First-principles data

- VTe2 contact to 1L GaTe: r2SCAN+rVV10 unrelaxed work of separation 0.230 J/m², spacing 3.84 Å, work function of the contact 4.82 eV, change of vacuum level on adding the sheet -0.102 eV
- Ba2Fe5Ge4 (P-1): r2SCAN nearest neighbours (Fe–Ge) 2.40 Å, nearest neighbours (Fe–Fe) 2.44 Å, nearest neighbours (Ba–Ge) 3.30 Å
- ordered YAs0.75P0.25 (Cmmm, No. 65): r2SCAN elastic constant (C44) 46.9 GPa, elastic constant (C55) 82.7 GPa, elastic constant (C66) 46.8 GPa
- InGaS3 (Cmc21, No. 36): r2SCAN+rVV10 highest mode slope 5.8 cm-1/GPa, highest mode Gruneisen parameter 0.50, least Gruneisen parameter of modes from 50 cm-1 0.0, bulk modulus 34 GPa
- C28H28N2Ni2O14 (P-1, No. 2): r2SCAN+rVV10 electron density of states mass 21 m_e, effective density of conduction states at 300 K 2.3e+21 per cm³, distance to the next conduction band of its spin 0.85 eV, hole density of states mass 21 m_e, effective density of valence states at 300 K 2.4e+21 per cm³, distance to the next valence band of its spin 0.05 eV
- Ba2InTiSe5 (Cmc21): r2SCAN+rVV10 shifted to the HSE06 gap refractive index at 589 nm (along a) 2.97, refractive index at 589 nm (along b) 2.66, refractive index at 589 nm (along c) 2.63
- Tl4InCl5 (I4, No. 79): r2SCAN+rVV10 shifted to the HSE06 gap refractive index at 589 nm (across c) 2.33, refractive index at 589 nm (along c) 2.31
- Ca2NiSi (R3m, No. 160): r2SCAN+DMFT at 600 K with a fixed double counting magnetic ions' share of the states at the poorer edge of the gap by DMFT, taken as 0 if there is no gap or a wide band sets it 0.00 %
- Sr2NiAgAs4 (Amm2, No. 38): r2SCAN elastic constant (C11) 110 GPa, elastic constant (C12) 47.3 GPa, elastic constant (C13) 52.7 GPa, elastic constant (C22) 95.0 GPa, elastic constant (C23) 54.4 GPa, elastic constant (C33) 121 GPa
- Lu2CTe (R-3m, No. 166): r2SCAN density 9.81 g/cm³, energy above competing phases 12 meV/atom, cohesive energy 5.66 eV/atom, states at Fermi level 0.10 per eV per atom
- Mg3SnO (Pm-3m, No. 221): PET-OMAD-S (machine-learned potential) lowest optical phonon at the zone centre (negative if imaginary) 155.1 cm⁻¹
- LaCu3S3 (P-31m, No. 162): r2SCAN (remark: without LO-TO splitting) highest zone-center phonon frequency 323 cm⁻¹
- Li2Cr2TiS6 (C2/m, No. 12): r2SCAN mean Bader charge (Li) 0.90 e, mean Bader charge (Cr) 1.41 e, mean Bader charge (Ti) 1.91 e, mean Bader charge (S) -1.09 e
- CaCu2Sn2 (I4/mmm, No. 139): PBEsol formation energy -0.31 eV per atom
- CsBaNbS4 (P21/m, No. 11): r2SCAN+rVV10 shear modulus 5.3 GPa, Young's modulus 13.9 GPa, Poisson ratio 0.30, density 3.63 g/cm³, hydrostatic bulk modulus 5.5 GPa, universal anisotropy index 17
- alpha-copper(II) orthovanadate: r2SCAN mean electron effective mass 11.00 electron masses
- Co2Pt3Cu (P4/mmm, No. 123): r2SCAN colour CIELAB (L*) 85, colour CIELAB (a*) 0.00, colour CIELAB (b*) 2, colour CIELAB (C*) 2
- ordered Ag2Te0.5S2.5 (I4/m, No. 87): r2SCANh density 6.14 g/cm³, energy above competing phases 105 meV/atom
- La3RuAl3Si2 (P-62m, No. 189): r2SCAN bulk modulus 78 GPa
- Cu10Si3 (P63/m, No. 176): r2SCAN plasma frequency 5.93 eV, rms Fermi velocity 8.95 ×10⁵ m/s, resistivity times mean free path 12.9 ×10⁻¹⁶ Ω m², lowest plasma frequency 5.93 eV, highest plasma frequency 5.94 eV, resistivity times mean free path along best axis 12.3 ×10⁻¹⁶ Ω m²
- B-tantala, scandium on the tantalum site (Sc_{Ta}): r2SCAN with HSE06 band edges (remark: further charges may be stable) emission width at 300 K (electron capture at charge -1) 0.74 eV
- YCuSnSe3 (P21/m, No. 11): r2SCAN elastic constant (C44) 8.7 GPa, elastic constant (C55) 26.2 GPa, elastic constant (C66) 22.8 GPa, elastic constant (C15) -6.6 GPa, elastic constant (C25) 0.7 GPa, elastic constant (C35) -2.4 GPa
- CaCrNiP2 (I-4m2, No. 119): r2SCAN plasma frequency 2.89 eV, rms Fermi velocity 4.67 ×10⁵ m/s, resistivity times mean free path 29.5 ×10⁻¹⁶ Ω m², lowest plasma frequency 2.79 eV, highest plasma frequency 3.08 eV, resistivity times mean free path along best axis 25.9 ×10⁻¹⁶ Ω m²
- Ca3CdO4 (Pmmm): PBEsol computed band gap 2.21 eV
- Be4TeO7 (F-43m, No. 216): r2SCAN volume 9.1 Å³ per atom [experiment: volume = 9.06 Å³/atom (diffraction)]
- Pd5AuP2 (Immm, No. 71): r2SCAN resistivity times mean free path along worst axis 18.8 ×10⁻¹⁶ Ω m²
- C12H18 (P-1, No. 2): HSE06 computed least direct gap 5.08 eV, computed band gap with spin-orbit coupling 4.88 eV
- Zn3GaAlSe6 (R3, No. 146), zinc vacancy (V_{Zn}), in the growth regime where the defect forms most readily: r2SCAN with HSE06 band edges formation energy with Fermi level at valence band top (charge +4) 2.25 eV, formation energy with Fermi level at valence band top (charge +3) 1.51 eV, formation energy with Fermi level at valence band top (charge +2) 1.33 eV, formation energy with Fermi level at valence band top (charge 0) 1.36 eV, formation energy with Fermi level at valence band top (charge -1) 2.10 eV, formation energy with Fermi level at valence band top (charge -2) 3.57 eV
- In(001) contact to 1L α-In2Se3 (octahedral In down): r2SCAN+rVV10 unrelaxed work of separation 0.504 J/m², spacing 2.95 Å, work function of the contact 4.05 eV
- Sc6VO12 (21-34) surface (R-3, No. 148), ScO3 termination above Sc4VO6: r2SCAN work function 5.96 eV
- Hf3ZrSn2C2 (P3m1): r2SCAN elastic constant (C11) 254 GPa, elastic constant (C12) 65.5 GPa, elastic constant (C13) 102 GPa, elastic constant (C33) 260 GPa, elastic constant (C44) 101 GPa, elastic constant (C14) -0.6 GPa
- Y4ScCu5 (P4/mmm, No. 123): r2SCAN (remark: metallic, and in good metals electrons carry most of the heat) bulk over shear modulus 2.02, longitudinal sound speed 4.66 km/s, transverse sound speed 2.54 km/s, mean sound speed 2.84 km/s, Debye temperature 311 K, minimum lattice thermal conductivity 0.74 W/(m K)